Simulation summary

At the r2SCANh level, Ba3MgTi2O8 (P-3m1, no. 164) shows a calculated minimum direct energy gap of 5.98 eV, a volumetric mass density of 5.08 g/cm^3 and an E_hull (compound itself excluded from the hull) of 30 meV atom⁻¹.
Measurements on LiMnPO4 (lithiophilite, Pnma) find a density of 3.5 g/cm³. According to HSE06, LiMnPO4 (Pna21, no. 33) has a calculated minimum direct energy gap of 5.30 eV and a volumetric mass density of 2.94 g/cm^3.
According to HSE06, SrGeBr4 (P2/m, no. 10) has a calculated minimum direct energy gap of 3.77 eV.
At the r²SCAN level, CaBe(CO3)2 (I-42d) shows a calculated minimum direct energy gap of 5.90 eV.
According to HSE06, PbHgBr4 (C2/m, no. 12) has a calculated minimum direct energy gap of 3.00 eV.
According to HSE06, Nb4Te4I3Cl9 (P1, no. 1) has a calculated minimum direct energy gap of 1.75 eV.
At the HSE06 level, PbCuScS3 (Cmcm, no. 63) shows a calculated minimum direct energy gap of 2.36 eV.
At the HSE06 level, β-cristobalite AlPO4 shows a calculated minimum direct energy gap of 7.13 eV.
In experiments on MgP2O6 (amorphous), the density is 2.43 g/cm³ (melt-quenched glass). According to PBE0, MgP2O6 (C2/c) has a calculated minimum direct energy gap of 8.64 eV, a volumetric mass density of 2.82 g/cm^3 and an E_hull (compound itself excluded from the hull) of -36 meV atom⁻¹.
According to HSE06, BaAgCuS2 (P4/nmm, no. 129) has a calculated minimum direct energy gap of 1.67 eV.
According to r²SCAN, ZnAu2Br4 (Ima2, no. 46) has a calculated minimum direct energy gap of 3.14 eV.
At the HSE06 level, CsAuClF (C2/m, no. 12) shows a calculated minimum direct energy gap of 4.82 eV, a volumetric mass density of 4.08 g/cm^3 and an E_hull (compound itself excluded from the hull) of 31 meV atom⁻¹.
According to HSE06, Lu3AlO6 (Cmc21, no. 36) has a calculated minimum direct energy gap of 5.85 eV, a volumetric mass density of 8.67 g/cm^3 and an E_hull (compound itself excluded from the hull) of 32 meV atom⁻¹.
At the HSEsol level, Fr2AgTaS4 (Fddd, no. 70) shows a calculated minimum direct energy gap of 3.60 eV, a calculated band gap including spin-orbit coupling of 3.41 eV, a volumetric mass density of 5.39 g/cm^3 and an E_hull (compound itself excluded from the hull) of -48 meV atom⁻¹.
According to HSE06, SbTeI (Pnma, no. 62) has a calculated minimum direct energy gap of 1.62 eV.
According to HSE06, Ba2ZnWO6 (Fm-3m) has a calculated minimum direct energy gap of 4.64 eV, a volumetric mass density of 7.68 g/cm^3 and an E_hull (compound itself excluded from the hull) of -4 meV atom⁻¹.
In the lab, Ba2YGaTe5 (Cmc21) shows a band gap of 1.08 eV (powder, diffuse reflectance). At the HSE06 level, Ba2YGaTe5 (P-1) shows a calculated minimum direct energy gap of 2.11 eV.
At the r2SCAN+rVV10 level, Mn3V7O10 (P2/m) shows a calculated minimum direct energy gap of 1.18 eV.
According to HSE06, Tl2TiF6 (P-3m1, no. 164) has a calculated minimum direct energy gap of 5.23 eV.
At the r²SCAN level, ilmenite-type ZnGeO3 (R-3, no. 148) shows a calculated minimum direct energy gap of 3.36 eV.
According to HSE06, Cd6Ti6TeO20 (P1, no. 1) has a calculated minimum direct energy gap of 4.03 eV and a calculated band gap including spin-orbit coupling of 3.99 eV.
As measured, HgSe (F-43m) has a band gap of 0.0 eV (zero-gap material). According to HSE06, cinnabar-type HgSe has a calculated minimum direct energy gap of 1.49 eV.
According to r2SCAN+rVV10, AgMgScI6 (R3, no. 146) has a calculated minimum direct energy gap of 2.11 eV.
At the HSE06 level, LuBiCl6 (P312) shows a calculated minimum direct energy gap of 5.23 eV, a volumetric mass density of 3.41 g/cm^3 and an E_hull (compound itself excluded from the hull) of -2 meV atom⁻¹.
According to HSE06, Be2(BO3)(OH)·H2O (P1, no. 1) has a calculated minimum direct energy gap of 7.71 eV.
According to r²SCAN, K3FeO4 (Fmm2, no. 42) has a calculated minimum direct energy gap of 1.01 eV.
According to HSE06, K4MgZnSn2 (Pmma, no. 51) has a calculated minimum direct energy gap of 0.53 eV.
According to HSE06, zinc-blende BeS (F-43m) has a calculated minimum direct energy gap of 6.79 eV.
Experiment gives NbO2F (ReO3 type, Pm-3m) an optical gap of 3.1 eV (diffuse reflectance). At the HSE06 level, NbO2F (Pma2, no. 28) shows a calculated minimum direct energy gap of 3.65 eV.
At the HSE06 level, RbAgBr3Cl (C2, no. 5) shows a calculated minimum direct energy gap of 1.51 eV.
According to B3LYP, KLiO (P63/mmc, no. 194) has a calculated minimum direct energy gap of 4.45 eV and a volumetric mass density of 2.45 g/cm^3.
In the lab, ZrI2 (α (β-MoTe2 type), P21/m) shows a band gap of 0.1 eV (approximate, electrical). At the HSE06 level, ZrI2 (R3m, no. 160) shows a calculated minimum direct energy gap of 1.63 eV.